First-principles data

Within PET-OMat-S (machine-learned potential), SrZnGa [P63/mmc] is found to have a G_VRH of 19.63 GPa, a polycrystalline Young's modulus (Hill) of 49.70 GPa, an elastic constant C11 of 79.67 GPa, an elastic constant C12 of 23.18 GPa, an elastic constant C13 of 29.03 GPa and an elastic constant C33 of 31.66 GPa.
Within r²SCAN+rVV10, CaLa₂YSe₄ [No. 10] is found to have a ρλ along the worst axis of 20.0 ×10⁻¹⁶ Ω m².
eta-AuSn4 [Ccce] was studied in PBEsol + spin-orbit coupling, where its superconducting gap Δ equals 0.30 meV, its superconducting gap spread equals 26 %, its London magnetic penetration depth equals 49 nm, its ξ equals 320 nm, its phonon-enhanced Sommerfeld coefficient equals 8.9 mJ/(K² mol of formula units) and its N_↑(EF) + N_↓(EF) equals 0.44 per eV per atom.
Within r2SCAN, CoRhPt₆ [No. 123] is found to have a CIELAB lightness of 88, a CIELAB a* of 0.00, a b* of 1 and a C*ab of 1.
Li2Cd5O5 [C2/m] was studied in HSE06, where its theoretical bandgap energy equals 0.00 eV.
The neutral v_Al defect (site 1 of 3) in ordered In₀.₂₅Ga₀.₂₅Al₀.₅P [No. 115] (32-atom supercell) was studied in HSE06, where its theoretical largest eigenvalue gap in the neighborhood of the Fermi level equals 1.692 eV and its theoretical ε(lowest unoccupied) − ε(highest occupied) equals 0.000 eV.
Within HSE06, with r²SCAN's spin-orbit correction, Cu₂MgGeSe₄ [No. 31] (light: sun, lifetime: 1, gap: HSE06, bands: semilocal) is found to have a theoretical cell absorber Eg of 1.35 eV.
An isolated sheet of VTe₃ [No. 11] (1-layer-thick film) was studied in HSE06+D3(BJ) (remark: doubtful: this k-mesh is coarse for a metal), where its electron work function equals 4.77 eV.
NiCuIn₂Bi₄ [No. 156] was studied in PET-OMat-S (machine-learned potential) (remark: without LO-TO splitting), where its ω_max(Γ) equals 143 cm^-1.
Mn4Se5S [C2/m] was studied in r2SCAN, where its ΔHf equals -0.76 eV atom⁻¹.
Within r²SCAN shifted to the HSE06 gap, K2RuCl4F2 [C2/m] is found to have a refractive index extrapolated to infinite wavelength of 1.81, an ion-clamped dielectric constant of 3.28, a real refractive index (589 nm) of 1.88, a birefringence Δn at long wavelengths of 0.160, a birefringence Δn at 589 nm of 0.185 and a direct absorption onset at α = 1 μm⁻¹ of 3.02 eV.
Sr3AgAl3 [C2/m] was studied in r2SCAN, where its Fermi-level DOS projected onto Sr 4d orbitals (per eV per Sr atom) equals 0.60, its Fermi-level DOS projected onto Ag 4d orbitals (per eV per Ag atom) equals 0.070 and its Fermi-level DOS projected onto Al 3p orbitals (per eV per Al atom) equals 0.86.
Within r²SCAN+rVV10 and r²SCAN, KPrGeSe₄ [No. 4] is found to have a hole–LO-phonon Fröhlich coupling αh of 2.24, a stabilisation energy of the hole polaron of 48 meV, a m_pol (holes) of 1.4 m₀ and a mean longitudinal optical phonon energy of 20 meV.
LaY₅Rh₆ [No. 71] was studied in r2SCAN, where its La 5d orbital occupancy per atom equals 2.3, its mean energy of the filled lanthanum 5d states measured from the Fermi level equals -2.65 eV, its La 4f orbital occupancy per atom equals 0.2, its mean energy of the filled lanthanum 4f states measured from the Fermi level equals -2.07 eV, its Y 4d orbital occupancy per atom equals 1.9 and its mean energy of the filled yttrium 4d states measured from the Fermi level equals -2.50 eV.
Within r2SCAN, CaZn2Si2 [P4/nmm] is found to have an ε2 at 3 eV excluding the intraband (Drude) term of 25 and an ε2 at 5 eV excluding the intraband (Drude) term of 7.0.
Within HSE06, B1 titanium monocarbide (+1.5% strain applied along the [001] axis) is found to have a volume of 10.1 Å3/atom. As measured, unstrained TiC (Fm-3m) has a volume of 10.13 Å³/atom (diffraction).
Within r²SCAN+rVV10, Tl₂Cr₂USe₆ [No. 12] is found to have a theoretical bandgap energy of 0.09 eV.
Within r2SCAN, TlRh(SO4)2 [C2/m] is found to have a ΔHf of -1.29 eV atom⁻¹.
CaRh₃Ga₂ [No. 191] was studied in r2SCAN, where its shear modulus equals 66.5 GPa, its Young's modulus (Y) equals 172 GPa, its Poisson ratio equals 0.30, its density ρ equals 7.91 g/cm3, its inverse volume compressibility equals 138 GPa and its AU equals 0.17.
Within r2SCAN, the Ag₃F₈ (101̄) surface [No. 14] (terminated by AgF₃ over half a layer of F and Ag) is found to have an isotropic part of the surface stress tensor (positive for tension) of -0.1 N/m.
Within HSE06 + spin-orbit coupling, holes in CuAu-ordered GaAlAs2 [P-4m2] is found to have a Seebeck coefficient S at T = 300 K and doping concentration 1e+18 cm⁻³ of 464 μV K⁻¹, a Seebeck coefficient S at T = 300 K and doping concentration 1e+19 cm⁻³ of 272 μV K⁻¹, a Seebeck coefficient S at T = 300 K and doping concentration 1e+20 cm⁻³ of 115 μV K⁻¹ and a Seebeck coefficient S at T = 300 K and doping concentration 1e+21 cm⁻³ of 42 μV K⁻¹.
Within r2SCAN, Zn2SnSiN4 [Pmn21] (remark: signs depend on the cell's orientation) is found to have a Pockels tensor component r13 of -0.60 pm/V, a Pockels tensor component r23 of -0.57 pm/V, a Pockels tensor component r42 of -0.22 pm/V, a Pockels tensor component r51 of -0.13 pm/V and a Pockels tensor component r33 of 0.07 pm/V.
Within r²SCAN+rVV10, BiNpCl2F6 [Pmmn] is found to have an E_hull of 110 meV/atom, a cohesive energy Ec of 4.32 eV atom⁻¹, a density ρ of 5.56 g/cm3 and a formation energy with SOC of -2.757 eV atom⁻¹.
K₄BeAs₂ [No. 166] was studied in HSE06+D3, where its theoretical Eg (direct) equals 1.81 eV, its theoretical Eg (with SOC) equals 1.73 eV, its density ρ equals 2.34 g/cm3 and its ΔE vs. competing phases equals -17 meV/atom.